| crystal | space group | system | method | remark | ω_max(Γ) [cm^-1] | measured |
|---|---|---|---|---|---|---|
| hexagonal LaZn5 | P6/mmm, #191 | - | r²SCAN | without LO-TO splitting | 217 | - |
| cubic perovskite KTaO3 | - | started as Pm-3m | LDA | without LO-TO splitting | 564 | highest zone-centre phonon 546 cm⁻¹ (single crystal, 300 K, hyper-Raman scattering) |
| zinc-blende AlAs | - | -3% uniaxial strain along [110] | PBEsol | without LO-TO splitting | 361 | unstrained AlAs (zinc blende, F-43m): highest zone-centre phonon 363 cm⁻¹ (Raman) |
| cubic Ta3In | Pm-3n, #223 | at 6 GPa | MACE-MPA-0 (machine-learned potential) | without LO-TO splitting | 87 | - |
| rhombohedral K3RbBeAs2 | R3m, #160 | - | SevenNet-l3i5+D3(BJ) (machine-learned potential) | without LO-TO splitting | 839 | - |
| NiAs-type NbS | P63/mmc, #194 | -1% uniaxial strain along [1-100] | LDA | without LO-TO splitting | 409 | - |
| Cs2NaLuCl6 double perovskite | Fm-3m | - | PBEsol | without LO-TO splitting | 289 | - |
| cubic ordered Zr0.75Ti0.25O2 | Ia-3, #206 | - | HSE06 | without LO-TO splitting | 771 | - |